Computed values

[r2SCAN] Bi2MgS4 (space group C2/m): dE_g/dP = -38.6 meV/GPa, theoretical volumetric deformation potential of the energy gap = 1.15 eV, theoretical dE_g^dir/d ln V = 1.51 eV, B = 29.9 GPa
[r2SCAN + SOC] NaLi2AsO4 (space group Pmn21), p-type transport (remark: The holes are so heavy that they may hop rather than move in bands, which the calculation assumes): S at carrier concentration 1e+18 cm⁻³ and T = 300 K = 732 uV/K, S at carrier concentration 1e+19 cm⁻³ and T = 300 K = 534 uV/K, S at carrier concentration 1e+20 cm⁻³ and T = 300 K = 341 uV/K, S at carrier concentration 1e+21 cm⁻³ and T = 300 K = 174 uV/K
[r2SCAN shifted to the HSE06 gap] Ag3PdF6 (space group Fmmm): photon energy hν at the 10 per micron onset of direct absorption = 1.96 eV, η_max of an ideal 0.5 μm thick solar cell (direct transitions only) = 22.7 %
[RPA+ on r2SCAN's orbitals] boron arsenide, W_{i} migration, zinc-blende, neutral (remark: In r2SCAN the search met a form with two or more host atoms on other elements' sites, 2.8 eV under the path's top; this method missed its lab check): E_m (3D) = 3.33 eV
[B3LYP] Cs2AgVS4 (space group Fddd): theoretical bandgap energy = 2.8 eV
[r2SCAN] ScNiCuGa (space group F-43m): bare intraband plasma frequency ħω_p = 4.71 eV, energy of the lowest-lying plasmon = 14.76 eV, −ε_1/ε_2 at 633 nm = 0.25, absorptance averaged over the solar spectrum in the opaque limit = 42 %, fraction of daylight transmitted by a 10-nm-thick film = 36 %, avg. Im ε_inter for λ from 800 to 2500 nm = 33
[r2SCAN+U+rVV10] Cu2AuF8 (space group C2/m): net spin moment = 0.1 μB per atom
[r2SCAN] La2Rh3Au (space group R-3m): bare intraband plasma frequency ħω_p = 3.67 eV, energy of the lowest-lying plasmon = 9.83 eV, −ε_1/ε_2 at 633 nm = 0.22, absorptance averaged over the solar spectrum in the opaque limit = 40 %, fraction of daylight transmitted by a 10-nm-thick film = 22 %, hyperbolic window width = 0.00 eV
[r2SCAN+U] CaMnTi(PO4)3 (space group Cc): absolute value of the nuclear quadrupole coupling constant of manganese = 55.0 MHz, highest ν_NQR(Mn) = 15.6 MHz, EFG V_zz (Ti) = -0.82 ×10²¹ V/m², EFG asymmetry parameter η at the Ti site = 0.52, absolute value of the nuclear quadrupole coupling constant of titanium = 4.89 MHz, highest ν_NQR(Ti) = 1.02 MHz
[r2SCAN] Ra2PtH4 (space group I4/mmm): shortest Pt–H distance = 1.66 Å, shortest Ra–H distance = 2.70 Å
[PET-OMAD-S (machine-learned potential)] Sr2MgWO6 (space group P-1): wavenumber of the lowest-lying optical phonon at the Brillouin zone centre (negative if imaginary) = 26.05 cm⁻¹
[r2SCAN+rVV10] Ag2BiSbTe4 (space group P2/m): reflectance at 450 nm = 77 %, reflectance at 550 nm = 75 %, reflectance at 633 nm = 71 %, reflectance at 650 nm = 70 %
[r2SCAN] YGaAl (space group C2/m): elastic constant C44 = 76.7 GPa, elastic constant C55 = 44.8 GPa, elastic constant C66 = 65.1 GPa, elastic constant C15 = -3.7 GPa, elastic constant C25 = 9.2 GPa, elastic constant C35 = -7.0 GPa
[r2SCAN] Pt5Ge2 (space group P4/mmm): reflectance at 450 nm = 65 %, reflectance at 550 nm = 66 %, reflectance at 633 nm = 66 %, reflectance at 650 nm = 67 %
[r2SCAN] Zr2Ni5Rh (space group Pbam): saturation magnetization = 0.031 T, spin polarisation at the Fermi level = -40 %
[HSE06] (001) potassium strontium phosphate surface (space group Pnma), Sr termination above 2 O, from the bulk band edges: conduction band minimum below the vacuum level = -1.4 eV
[r2SCAN+U] Zn2Fe7O12 (space group Cm): average volume per atom = 11 Å3/atom
[r2SCAN] HfZrV2O8 (space group P422): highest spin moment of any atom = 0.977 μ_B
[HSE06] 1T-titanium disulfide (space group P-3m1): theoretical fundamental gap including spin–orbit effects = 0.59 eV; vs expt.: band gap = 0.3 eV (give or take 0.1, an indirect gap, at an unstated temperature, by angle-resolved photoemission, on a nearly stoichiometric sample)
[MACE-MPA-0 (machine-learned potential)] CuZn2WAs4 (space group I-42m): elastic stiffness constant C44 = 11.78 GPa, ν_H = 0.411
[r2SCAN+rVV10] In2Sn2Se5 (space group C2/m): E_form = -0.5 eV/atom
[r2SCAN] YB (space group P4/mmm): Y 4d PDOS at E_F (states/eV/Y atom) = 0.47, B 2p PDOS at E_F (states/eV/B atom) = 0.15
[r2SCAN+U+rVV10] molybdenum tribromide (space group P63/mcm), absolute temperature 600 K: phonon thermal conductivity (κ_ph) = 1.7 W/(m K), isotopically pure lattice thermal conductivity = 1.7 W/(m K), lattice thermal conductivity κ_L for 100 nm grains = 1.4 W/(m K), phononic thermal diffusivity = 1.2 mm²/s, isochoric heat capacity per unit volume = 1.37 MJ/(m³ K), heat-capacity-weighted anharmonic linewidth-to-frequency ratio in percent = 3.8
[HSE06+BSE] silica (space group P21/c), biaxially strained by -0.8% in the (001) plane: binding energy of the lowest Q = 0 exciton = 1.247 eV, refractive index n at 589 nm with electron-hole interaction = 1.550; vs expt.: unstrained SiO2 (amorphous): refractive index = 1.46 (infrared); unstrained SiO2 (α-quartz, P3121): exciton binding energy = 0.6 eV (single crystal, approximate, absorption edge minus first exciton peak)
[r2SCAN with HSE06 band edges] Ni2Si on Si(001) (remark: this method failed a lab check: a barrier's change on adding atoms): barrier height Φ_Bn = 0.563 eV, barrier height Φ_Bp = 0.556 eV; vs expt.: Ni2Si on Si: Schottky barrier for electrons = 0.66 eV (n-type Si)
[r2SCAN+rVV10] P63/mmc LaSeF(0001) on R-3m YOF(0001): ideal work of separation = 0.57 J m-2, closest atomic contact across the interface = 2.34 Å, interface dipole potential = 1.13 eV
[r2SCAN with HSE06 band edges] NdEr3S6 (space group P21/m), Nd-on-Er antisite defect, 2e site at (0.68, 0.25, 0.0), most favorable growth conditions for the defect: defect formation energy E^f for a mid-gap Fermi level = -0.02 eV
[r2SCAN] Zr4MnGa3 (space group Pmm2): Zr 4d PDOS at E_F (states/eV/Zr atom) = 0.85, Mn 3d PDOS at E_F (states/eV/Mn atom) = 0.37, Ga 4s PDOS at E_F (states/eV/Ga atom) = 0.008, Ga 4p PDOS at E_F (states/eV/Ga atom) = 0.20
[r2SCAN] Hf2BiAs (space group P63/mmc): plasma energy = 2.40 eV, rms electron group velocity at E_F = 4.47 ×10⁵ m/s, product of resistivity and mean free path = 42.5 ×10⁻¹⁶ Ω m², smallest principal plasma frequency = 2.19 eV, ω_p,max = 2.50 eV, ρ × λ (best axis) = 38.7 ×10⁻¹⁶ Ω m²
[LDA] MgMo2O4 (space group Fd-3m): average volume per atom = 11 Å3/atom
[r2SCAN] TiTa4Mo5 (space group P4/mmm), (110) surface, 4.5 Å film: mean nearest-neighbor separation = 2.637 Å, film thickness measured between the outermost atomic centers = 2.133 Å, closest atom–atom distance = 2.609 Å
[r2SCAN+rVV10 shifted to the HSE06 gap] C10H18O5 (space group C2): RI at 589 nm (almost normal to the bc plane) = 1.56, refractive index (589 nm, 3° from c) = 1.58, real part of the refractive index for E ∥ b at 589 nm = 1.60